First-principles data

TiMo₂Co (space group Imm2) by DFT-r2SCAN (remark: without LO-TO splitting) => highest zone-center phonon frequency 295 cm⁻¹
chalcopyrite copper aluminum disulfide, +3% uniaxial strain along [001], other dimensions held by r2SCAN+D3(BJ) (remark: without LO-TO splitting) => highest zone-center phonon frequency 436 cm⁻¹ [measured: unstrained CuAlS2 (I-42d): highest zone-centre phonon 446 cm⁻¹ (single crystal, 300 K, Raman scattering)]
LiSrFeF₆ (space group P2₁/c) by r2SCAN+U (remark: without LO-TO splitting) => highest zone-center phonon frequency 599 cm⁻¹
Mn₄C₅ (space group I4/m) by DFT-HSE06 (remark: without LO-TO splitting) => highest zone-center phonon frequency 602 cm⁻¹
Ga₅P₂As₂Sb (space group Imm2) by DFT-PBEsol (remark: without LO-TO splitting) => highest zone-center phonon frequency 358 cm⁻¹
Ta₂V (space group P4/nmm), on the lattice of Ta2Mo by DFT-PBEsol (remark: without LO-TO splitting) => highest zone-center phonon frequency 210 cm⁻¹
Tl₂PdCl₃Br (space group Amm2), -0.8% uniaxial strain along [001] by DFT-r2SCAN (remark: without LO-TO splitting) => highest zone-center phonon frequency 314 cm⁻¹
Hf₆O (space group P-31m), on the lattice of Ti6O by DFT-PBEsol (remark: without LO-TO splitting) => highest zone-center phonon frequency 613 cm⁻¹
ScZrRhCu (space group F-43m), +2.25% biaxial strain in the (001) plane, other dimensions held by DFT-HSE06 (remark: without LO-TO splitting) => highest zone-center phonon frequency 229 cm⁻¹
C₁₈H₁₀Br₂N₂O₄ (space group P2₁/c), at 2 GPa by PET-MAD-S 1.6+D3(BJ) (machine-learned potential) (remark: doubtful: the cell's symmetry or starting geometry may have kept it from a lower structure; without LO-TO splitting) => highest zone-center phonon frequency 3233 cm⁻¹
NiCu₆Al (space group P4/mmm) by DFT-PBEsol (remark: without LO-TO splitting) => highest zone-center phonon frequency 306 cm⁻¹
Mn₅Fe₂Co₃ (space group P4/mmm) by MEAM (force field) (remark: without LO-TO splitting) => highest zone-center phonon frequency 250 cm⁻¹
GaAlPSb (space group I2₁2₁2₁) by DFT-r2SCAN (remark: without LO-TO splitting) => highest zone-center phonon frequency 383 cm⁻¹
RbClF2 (space group C2/m), on the lattice of CsClF2 by DFT-r2SCAN (remark: without LO-TO splitting) => highest zone-center phonon frequency 440 cm⁻¹
MgCd₂S₂Te (space group P3m1), at 6 GPa by HISS (remark: without LO-TO splitting) => highest zone-center phonon frequency 346 cm⁻¹
La₂CF₂ (space group P-3m1) by rVV10 (remark: without LO-TO splitting) => highest zone-center phonon frequency 452 cm⁻¹